Computed values

At the r2SCAN level, tetragonal SnAuPtPd in I-4m2 shows a colour CIELAB (L*) of 75, a colour CIELAB (a*) of -1, a colour CIELAB (b*) of 1 and a colour CIELAB (C*) of 1.
According to r2SCAN, tetragonal Ir2LaB2C in I4/mmm has a field gradient's asymmetry (C) of 0.00.
At the r2SCAN level, Sr2YTaO6 in I4/m shows a nearest neighbours (Ta–O) of 1.99 Å, a nearest neighbours (Y–O) of 2.21 Å and a nearest neighbours (Sr–O) of 2.61 Å.
At the r2SCAN level, orthorhombic Ta3HfB4 in Pmm2 shows a states at the Fermi level of 0.21 per eV per atom.
According to r2SCAN, the (10-10) surface of SrInAsO in P63mc (ending in half a plane of In2O2 over SrAs, from the bulk band edges) has a surface electron affinity of 2.69 eV.
According to r2SCAN, α-ytterbium dihydride has a shear modulus of 41.9 GPa, a Young's modulus of 102 GPa, a Poisson ratio of 0.22, a density of 8.84 g/cm³, a hydrostatic bulk modulus of 59.6 GPa and a universal anisotropy index of 0.04. Measurements on it find a density of 8.09 g/cm³ (orthorhombic) and a bulk modulus of 40.2 GPa (orthorhombic Pnma, Murnaghan equation of state, high-pressure XRD).
According to r2SCAN with HSE06 band edges, Nb_Li in monoclinic lithium orthoniobate in P2/c (reduced coordinates (0, 0.09, 0.25), position 2e) (remark: further charges may be stable) has a unpaired electrons (charge -2) of 2.
At the SevenNet-l3i5 (machine-learned potential) level, Fe2PtPd in P4/mmm shows a bulk modulus of 179 GPa.
At the r2SCAN level, Ti2Pd2Au3 in C2/m shows a nearest neighbours (Ti–Pd) of 2.69 Å, a nearest neighbours (Au–Au) of 2.75 Å and a nearest neighbours (Ti–Au) of 2.76 Å.
At the r2SCAN level, orthorhombic Ag3PtY2 in Pmm2 shows a mean Bader charge (Y) of 1.73 e, a mean Bader charge (Pt) of -1.48 e and a mean Bader charge (Ag) of -0.66 e.
At the HSE06+SOC level, conduction electrons in orthorhombic Cs2SiP2 in Ibam shows a Seebeck coefficient at 300 K (doping 1e+18 per cm³) of -605 μV/K, a Seebeck coefficient at 300 K (doping 1e+19 per cm³) of -407 μV/K, a Seebeck coefficient at 300 K (doping 1e+20 per cm³) of -216 μV/K and a Seebeck coefficient at 300 K (doping 1e+21 per cm³) of -70 μV/K.
According to r2SCAN with HSE06 band edges, K_Ba in rhombohedral Ba6SrZrB6O18 in R-3 (remark: further charges may be stable) has an emission width at 300 K (electron capture at charge 0) of 0.78 eV.
At the PBEsol level, NbPd3 in P63/mmc shows a density of states within about 0.2 eV of the Fermi level of 0.574 states/eV per atom.
At the r2SCAN with HSE06 band edges level, 4H-SiC (000-1) covered by Ni2B (remark: this method failed its lab check) shows an electron barrier of 1.34 eV and a hole barrier of 1.80 eV.
According to HSE06, tetragonal Be2Ag3F7 in I4/mmm (at 16 GPa) has a calculated smallest direct gap of 3.125 eV.
At the r2SCAN+rVV10 level, C11H17NO3 in P1 shows a nearest neighbours (C–H) of 1.07 Å, a nearest neighbours (C–N) of 1.30 Å, a nearest neighbours (C–C) of 1.35 Å and a nearest neighbours (C–O) of 1.36 Å.
At the r2SCAN+SOC level, BaAgSeF in P4/nmm shows a undoped Seebeck coefficient with scattering by density of states (900 K) of -898 μV/K.
At the r2SCAN level, orthorhombic In2NiYb in Cmcm shows an interband ε2 (0.5 eV) of 97, an interband ε2 (0.75 eV) of 37, an interband ε2 (1 eV) of 27, an interband ε2 (1.25 eV) of 26, an interband ε2 (1.5 eV) of 19 and an interband ε2 (2 eV) of 18.
At the rVV10 level, CO2 in P42/mnm (at 0.5 GPa) shows a volume of 13.4 Å³/atom. Measurements on CO2 (Pa-3) at ambient pressure find a volume of 14.82 Å³/atom (150 K, diffraction).
According to HSE06+SOC, holes in CsC4O3N2H4I in P-1 has a highest power factor over relaxation time (300 K) of 7.1 ×10¹⁰ W/(m K² s), a highest power factor over relaxation time (600 K) of 7.4 ×10¹⁰ W/(m K² s) and a highest power factor over relaxation time (900 K) of 7.1 ×10¹⁰ W/(m K² s).
According to r2SCAN, triclinic CuSeO4·H2O in P-1 has an energy above hull of 0.0 meV/atom, a cohesive energy of 3.64 eV/atom and a density of 3.86 g/cm³.
At the r2SCAN+SOC level, holes in AsPO4 in Pnma shows a highest power factor over relaxation time (300 K) of 17 ×10¹⁰ W/(m K² s), a highest power factor over relaxation time (600 K) of 23 ×10¹⁰ W/(m K² s) and a highest power factor over relaxation time (900 K) of 24 ×10¹⁰ W/(m K² s).
At the a learned potential, Reuss's bound at 300 K, on a structure that the potential relaxed and DFT didn't level, BN in P42/mnm shows a Reuss bulk modulus at 300 K by a learned potential of 174.8 GPa. Experimentally, BN (zincblende, F-43m) has a bulk modulus of 382 GPa (angle-dispersive XRD).
According to r2SCAN, orthorhombic Sn2NbTi3 in Cmmm has an electrons per atom (filled shells, Sn 5p) of 3.1 and a band centre from the Fermi level (filled shells, Sn 5p) of -3.20 eV.